First-principles data

Q: What does r2SCAN give for Y6Ni2Al (Immm)?
A: The plasma frequency is 1.60 eV, the rms Fermi velocity is 1.59 ×10⁵ m/s, the resistivity times mean free path is 35.0 ×10⁻¹⁶ Ω m², the lowest plasma frequency is 1.49 eV, the highest plasma frequency is 1.78 eV and the resistivity times mean free path along best axis is 29.5 ×10⁻¹⁶ Ω m².

Task: estimate the HSE06 result for palladium ditelluride (Cmce).
Answer: calculated band gap 0.0 eV
In the lab, PdTe2 (C6, P-3m1) shows a band gap of 0 eV (a metal, no gap).

Q: What does vdW-DF-cx give for bismuth selenobromide (P6_3mc) (remark: without LO-TO splitting)?
A: The highest zone-center phonon frequency is 192 cm⁻¹.
When BiSeBr (Pnma) is measured, the highest zone-centre phonon is 180 cm⁻¹ (film, Raman).

Q: What does LDA give for the (111) CrRh3 surface (Pm-3m) (4.3 Å film)?
A: The spin polarisation near the Fermi level is 36.58 % and the largest spin moment on one atom is 2.091 μB.

Q: What does N12 give for HfZr2TiN2 (Amm2)?
A: The volume is 15 Å³ per atom.

Q: What does r2SCAN give for Ti2TaPt (P4_2/mmc)?
A: The plasma frequency is 3.13 eV, the rms Fermi velocity is 2.97 ×10⁵ m/s, the resistivity times mean free path is 16.1 ×10⁻¹⁶ Ω m², the lowest plasma frequency is 2.77 eV, the highest plasma frequency is 3.30 eV and the resistivity times mean free path along best axis is 14.5 ×10⁻¹⁶ Ω m².

Task: estimate the r2SCAN result for the (010) Ni3Pt surface (Pmmm) (top layer half a layer of Ni, then NiPt).
Answer: surface energy 2.2 J/m²

Q: What does HSE06 give for PdSi64 (R-3m)?
A: The calculated band gap with spin-orbit coupling is 0.92 eV.

Q: What does r2SCAN+rVV10 give for Li2ThBr6 (P-31m)?
A: The distance to the next valence band is 0.01 eV.

Task: estimate the r2SCAN result for SmRh2Sn4 (Pnma).
Answer: electrons per atom (filled shells, Sm 5d) 2.4, band centre from the Fermi level (filled shells, Sm 5d) -2.88 eV, electrons per atom (filled shells, Rh 4d) 8.5, band centre from the Fermi level (filled shells, Rh 4d) -2.80 eV, electrons per atom (filled shells, Sn 5s) 1.4 and band centre from the Fermi level (filled shells, Sn 5s) -7.90 eV

Task: estimate the r2SCAN result for MoPd7 (C2/m).
Answer: shear modulus 75 GPa and Young's modulus 201 GPa

Q: What does HSE06 give for NbRuSi (P4/nmm) (on the lattice of NbCoSi)?
A: The calculated band gap is 0.0 eV.
In experiments on unstrained NbRuSi (TiFeSi type, oI36, Ima2), the band gap is 0 eV (a metal, no gap).

Task: estimate the HSE06 result for HgVCl3 (P-1).
Answer: calculated band gap 0.0 eV

Task: estimate the r2SCAN shifted to the HSE06 gap with spin–orbit coupling result for Na3NpO4(OH)2·2H2O (P2_1/c).
Answer: refractive index at long wavelengths 1.70, electronic permittivity 2.90, refractive index at 589 nm 1.74, birefringence at long wavelengths 0.157, birefringence at 589 nm 0.171 and Abbe number 28

Q: What does r2SCAN give for Sc4Zn2In5 (P2/m)?
A: The electrons per atom (filled shells, Sc 3d) is 2.0, the band centre from the Fermi level (filled shells, Sc 3d) is -1.56 eV, the electrons per atom (filled shells, Zn 3d) is 9.9, the band centre from the Fermi level (filled shells, Zn 3d) is -7.48 eV, the electrons per atom (filled shells, In 5s) is 1.2 and the band centre from the Fermi level (filled shells, In 5s) is -5.72 eV.

Task: estimate the r2SCAN with HSE06 band edges result for Si vacancy in Na5Pr4Si4O16F (I-4).
Answer: unpaired electrons (charge -4) 0.00

Task: estimate the r2SCAN with HSE06 band edges result for a Be_B center in calcite-type scandium borate (R-3c) (in the growth that favours it most) (remark: further charges may be stable).
Answer: formation energy with Fermi level at valence band top (charge +1) 2.55 eV, formation energy with Fermi level at valence band top (charge 0) 2.25 eV and formation energy with Fermi level at valence band top (charge -1) 3.65 eV

Q: What does r2SCAN give for Si in dilute solid solution in ErCd3 (Cmcm) (remark: it replaces Cd)?
A: The heat of solution at saturation is 0.85 eV and the change of volume is -7.5 Å³ per solute atom.

Q: What does PET-MAD-S 1.6 (machine-learned potential) give for B13C2 (R-3m)?
A: The elastic constant C44 is 82.31 GPa, the Poisson's ratio (Hill average) is 0.238, the longitudinal speed of sound in a polycrystal is 11.68 km/s, the transverse speed of sound in a polycrystal is 6.846 km/s and the elastic Debye temperature is 1158 K.

Q: What does WC give for TaNbCo4Al2 (P4/mmm)?
A: The density of states within about 0.2 eV of the Fermi level is 0.429 states/eV per atom, the spin polarisation near the Fermi level is 23.89 % and the largest spin moment on one atom is 0.915 μB.

Q: What does r2SCAN give for SrAuGa (Imm2)?
A: The states at Fermi level with spin-orbit coupling is 0.51 per eV per atom.

Q: What does r2SCAN give for Sc3Pd2Ag3 (P-62m)?
A: The field gradient Vzz (Sc) is 2.43 ×10²¹ V/m², the field gradient's asymmetry (Sc) is 0.28, the quadrupole coupling size (Sc) is 12.9 MHz, the highest NQR line (Sc) is 2.74 MHz, the field gradient Vzz (Pd) is 9.83 ×10²¹ V/m² and the field gradient's asymmetry (Pd) is 0.00.

Q: What does r2SCAN give for ScMnCu4 (F-43m)?
A: The permittivity at 633 nm (ε1) is -5.0 and the permittivity at 633 nm (ε2) is 18.

Q: What does r2SCAN+rVV10 give for a configurationally random alloy of W0.641Te0.359S2 (R3m) (remark: The cell didn't keep the structure that is given, since its atoms moved up to 0.9 Å from their sites, so its values are those of a distorted form)?
A: The volume is 21 Å³ per atom.

Q: What does r2SCAN give for Ni5Pd (Cmmm)?
A: The states at the Fermi level is 1.23 per eV per atom.

Task: estimate the r2SCAN result for BaAuSn3 (I4mm).
Answer: electron phonon coupling lambda 0.31, three lowest branches share of lambda 31 %, superconducting temperature 0.00 K, superconducting temperature anisotropic 0.00 K, Sommerfeld coefficient with phonon enhancement 3.5 mJ/(K² mol of formula units) and states of both spins at Fermi level 0.23 per eV per atom

Q: What does r2SCAN give for HfZr3O8 (I-42m)?
A: The field gradient Vzz (Hf) is 15.5 ×10²¹ V/m², the field gradient's asymmetry (Hf) is 0.00, the quadrupole coupling size (Hf) is 1261 MHz and the highest NQR line (Hf) is 270 MHz.

Q: What does r2SCAN give for MnCo7 (Fm-3m)?
A: The net magnetic moment is 2.0 μB per atom.

Q: What does r2SCAN+rVV10 give for BiAlCl6 (P21/c)?
A: The electrons per atom (filled shells, Bi 6s) is 2.0, the band centre from the valence band top (filled shells, Bi 6s) is -8.46 eV, the electrons per atom (filled shells, Bi 6p) is 1.8, the electrons per atom (filled shells, Al 3p) is 1.5, the electrons per atom (filled shells, Cl 3p) is 5.4 and the band centre from the valence band top (filled shells, Cl 3p) is -1.33 eV.

Task: estimate the r2SCAN+rVV10 result for BaAuCrTe3 (P2_1/m).
Answer: energy above hull 58 meV/atom, cohesive energy 3.73 eV/atom, density 7.40 g/cm³ and formation energy with spin-orbit coupling -0.842 eV/atom

Q: What does PBEsol give for FeGa2Te4 (P-42m) (remark: not the ground state)?
A: The density of states within about 0.2 eV of the Fermi level is 0.456 states/eV per atom, the spin polarisation near the Fermi level is -57.99 %, the shear modulus (Hill average) is 18.41 GPa, the Young's modulus (Hill average) is 47.16 GPa, the elastic constant C11 is 52.24 GPa and the elastic constant C12 is 29.77 GPa.

Q: What does r2SCAN+rVV10 give for CaIn2Bi5 (I4/mmm)?
A: The calculated band gap with spin-orbit coupling is 0.00 eV.